orthorhombic Ca3SiO [Imma], free holes by r2SCAN with spin–orbit coupling (remark: The undoped crystal's own electrons and holes change the coefficient by 10 μV/K or more up to 10¹⁸ per cm³ at 600 K and up to 10¹⁹ at 900 K, and the second set's often at heavier doping and lower temperature too. Those values hang on the gap, and on giving electrons and holes the same relaxation time. r2SCAN usually makes a gap too narrow. HSE06 gives these bands a gap of 0.58 eV) -> thermopower S with 1e+18 carriers/cm³ at 900 K 73 μV K⁻¹, thermopower S with 1e+19 carriers/cm³ at 900 K 226 μV K⁻¹, thermopower S with 1e+20 carriers/cm³ at 900 K 181 μV K⁻¹, thermopower S with 1e+21 carriers/cm³ at 900 K 73 μV K⁻¹
orthorhombic K3Ga3As4 [Pnna] by r2SCAN+rVV10 -> hull distance 0.0 meV per atom, cohesive energy per atom 3.00 eV/atom, density 3.99 g/cm^3
monoclinic Ca6S5 [C2/m] by r2SCAN+rVV10 and r2SCAN -> average LO phonon energy 39 meV
cubic Sc2RhZn [Fm-3m] by DFT-r2SCAN -> formation enthalpy -0.70 eV/atom
K7PbBi2B15O30 [R32] by DFT-r2SCAN -> valence-band hole effective mass within the ab plane 1.5 m0, effective hole mass along the crystallographic c axis 1.6 m0
monoclinic MgNb2Co3Sb3 [Cc] by DFT-r2SCAN -> average volume of magnesium atoms by Bader partitioning 5.7 Å³, average volume of niobium atoms by Bader partitioning 15.1 Å³, average volume of cobalt atoms by Bader partitioning 15.4 Å³, average volume of antimony atoms by Bader partitioning 25.0 Å³
orthorhombic Sc6ZnTe2(100) surface [Pnma] by r2SCAN+rVV10 -> workfunction 3.60 eV
tetragonal YCoC [P42/mmc], point defect O_C, substituted fraction x = 1/8 by DFT-PBEsol -> substitution energy E_sub -4.34 eV
orthorhombic Ti5ON4 [Immm] by DFT-r2SCAN -> n(Ti 3d) per atom summed over filled states 2.5, occupied Ti 3d band center relative to the Fermi level -3.90 eV, n(O 2p) per atom summed over filled states 5.0, occupied O 2p band center relative to the Fermi level -7.58 eV, n(N 2p) per atom summed over filled states 4.2, occupied N 2p band center relative to the Fermi level -5.67 eV
FrCoTaO2F4 [C2] by r2SCAN+U -> largest sphere-integrated spin magnetisation 2.61 μB, energy change from the most favourable altermagnetic order to the most favourable competing order -0.7 meV per magnetic atom
hexagonal La3ZnAlS7 [P63], point defect Zn_Al by r2SCAN with HSE06 band edges (remark: further charges may be stable) -> transition level ε(+1/−1) measured from the VBM 0.51 eV, transition level ε(+1/−1) measured down from the CBM 2.80 eV
monoclinic ZnFeP2O7 [P21/c] by r2SCAN+U shifted to the HSE06 gap -> direct absorption onset at α = 1 μm⁻¹ 4.36 eV, calculated excess of the optical onset over the energy gap 0.40 eV, direct absorption onset at α = 10 μm⁻¹ 6.92 eV, α_dir(589 nm) 0.00 per μm, η_max of an ideal 0.5 μm thick solar cell (direct transitions only) 0.0 %
amorphous Hf2Si2O5N2, Zr on Hf's site, mean over sites by DFT-r2SCAN (remark: the same calculation in HSE06 failed its lab check in oxides; a learned potential made the glass) -> transition level ε(+1/0) measured from the VBM 0.12 eV, transition level ε(0/−1) measured from the VBM 3.15 eV
rhombohedral FeIn(BO3)2 [R-3] by r2SCAN+U -> rms vibrational amplitude of oxygen in the c direction at 298 K 0.084 Å, r.m.s. amplitude of thermal vibration of O transverse to the c-axis at T = 298 K 0.067 Å
monoclinic LaNb7O12 [P21/c], point defect v_La, optimal growth conditions for forming the defect by r2SCAN with HSE06 band edges (remark: further charges may be stable) -> midgap formation energy 1.44 eV
orthorhombic Rb4OBrCl [Cmcm] by r2SCAN+rVV10 -> calculated VBM–CBM gap 0.77 eV
rhombohedral niobium(IV) sulfide [R3m] by r2SCAN+rVV10 -> modulus of rigidity 27.7 GPa, Young's modulus 70.0 GPa, lateral contraction ratio ν 0.26, density 4.43 g/cm^3, bulk modulus 38.8 GPa, universal anisotropy index A^U 6.4 [measured: NbS2 (3-layer polytype, R3m): bulk modulus = 57 GPa (powder X-ray diffraction in a diamond anvil cell to 14 GPa); NbS2 (rhombohedral, R3m): density = 4.4 g/cm³ (298 K)]
orthorhombic InAl2NAs2 [Immm] by DFT-PBEsol -> density 5.839 g/cm^3, average nearest-neighbor distance ⟨dNN⟩ 2.363 Å, unit cell dimension a 3.026 Å, length of lattice vector b 5.104 Å, cell parameter along the c axis 12.25 Å, mean bond length between the N site and its 6 nearest neighbours 2.227 Å
HfPd2Au [P4/mmm] by DFT-r2SCAN -> ε2^inter(3 eV) 14, ε2^inter(5 eV) 12
rhombohedral Mg4ZnSe5 [R3m], point defect Au_Zn by r2SCAN+rVV10, against HSE06's band edges -> acceptor level above the VBM 1.51 eV, ionization energy of the deepest defect level, measured from the nearer band edge 1.51 eV
rhombohedral GaAlB3N5 [R3m], P = 10 GPa by DFT-PBEsol -> lowest zone-centre optic mode frequency (negative when imaginary) 118.5 cm^-1
rhombohedral InB6As7 [R3] by GFN1-xTB (tight binding) -> electron effective mass 0.32 m0
Co2Al5 [P63/mmc] by DFT-r2SCAN -> 400–700 nm absorption cross section per volume of a sphere in water in the small-particle limit 11 μm²/μm³, 700–1350 nm absorption cross section per volume of a sphere in water in the small-particle limit 4.3 μm²/μm³
monoclinic Ca6Sb2AsP [P21/c], point defect H_i, optimal growth conditions for forming the defect by r2SCAN+rVV10 with HSE06 band edges -> defect formation energy at the valence band maximum (q = +1) 0.97 eV, defect formation energy at the valence band maximum (q = -1) 2.05 eV
orthorhombic MnCu2Au5 [Pbam] by DFT-r2SCAN -> formation enthalpy -0.11 eV/atom
triclinic C12H14N2O [P-1] by r2SCAN+rVV10 shifted to the HSE06 gap -> long-wavelength index of refraction 1.81, ion-clamped dielectric constant 3.29, refractive index n (λ = 589 nm) 1.94, long-wavelength birefringence 0.507, birefringence at 589 nm 0.650, direct absorption onset at α = 1 μm⁻¹ 2.24 eV
NaCl-type strontium monoselenide by the RPA on formation and cohesion (on r2SCAN's orbitals) -> ACFDT-RPA formation energy -2.37 eV/atom, E_coh (RPA) 4.32 eV/atom [measured: formation enthalpy = -395.8 kJ/mol (powder, 298.15 K, aqueous solution calorimetry), cohesive energy = 191 kcal/mol (298 K)]
Fe3CoMnNi [P4mm], +1.6% biaxial strain in the (001) plane by DFT-r2SCAN -> density of states within about 0.2 eV of the Fermi energy 0.802 states/eV per atom, electron spin polarization in an energy window around EF -42.34 %, maximum atom-resolved spin moment 3.043 μB
monoclinic C12H18ClNO2 [P21] by r2SCAN+rVV10 -> hull distance 136 meV per atom, cohesive energy per atom 4.58 eV/atom, density 1.30 g/cm^3
Y3MgPd3 [Cmcm] by DFT-r2SCAN -> shortest Mg–Pd bond length 2.66 Å, nearest-neighbour Pd–Pd distance 2.79 Å, shortest Y–Pd bond length 2.89 Å
orthorhombic Cs2DyCl5 [Pnma] by r2SCAN+rVV10 -> average volume of cesium atoms by Bader partitioning 38.2 Å³, average volume of dysprosium atoms by Bader partitioning 14.9 Å³, average volume of chlorine atoms by Bader partitioning 33.6 Å³
rhombohedral LaAlB2O6 [R-3] by AM05 -> cell volume per atom 10.6 Å^3/atom